beta-plumbic oxide / WC / formation energy: -0.80 eV/atom; vs measured: formation enthalpy = -277.4 kJ/mol, or -0.9584 eV/atom (tetragonal, 298 K)
CuNiF4 (space group Cmmm) / r²SCAN+U / formation energy: -2.04 eV/atom
TaW2 (space group P-3m1) / r2SCAN / volume: 16.5 Å³/atom
La2ThO4Te (space group P4/nmm) / r2SCAN / net magnetic moment: 0.00 μB/atom
chalcopyrite magnesium silicon diphosphide, -1.5% (001) biaxial strain / HSE06@PBE / calculated band gap: 2.18 eV; vs measured: unstrained MgSiP2 (chalcopyrite, I-42d): band gap = 2.34 eV (UV-vis-NIR transmittance)
SrGeS2 (space group P21/c) / r²SCAN+rVV10 / volume: 24.3 Å³/atom
AgTaS3 (space group C2/m) / r2SCAN / formation energy: -0.74 eV/atom
KCd2 (space group Fd-3m) / PBEsol / volume: 28.3 Å³/atom
ZrF3 (zirconium(III) fluoride) (space group P63/mcm) / r²SCAN, for the best-conducting or the mean polarisation / photon energy at which transitions between bands give an ε2 of 1 for the best-conducting or the mean polarisation: 0.31 eV / energy of the lowest plasmon for the best-conducting or the mean polarisation: 3.75 eV
Mn2GaC MAX phase (space group P63/mmc), double counting: fixed, kelvin: 600 / PBEsol+DMFT at 600 K with a fixed double counting, paramagnetic / paramagnet's gap by DMFT: 0.0 eV / mass enhancement by DMFT: 4.2 / electronic heat capacity coefficient γ by DMFT, per formula unit: 104.1 mJ/(mol K²) / lasting local moment by DMFT: 1.7 μB / instantaneous local moment by DMFT: 2.46 μB
Rh2H (space group P-4m2) / r2SCAN / volume: 10.6 Å³/atom
TiNiP (space group Pnma) / r2SCAN / shear modulus: 106 GPa / Young's modulus: 271 GPa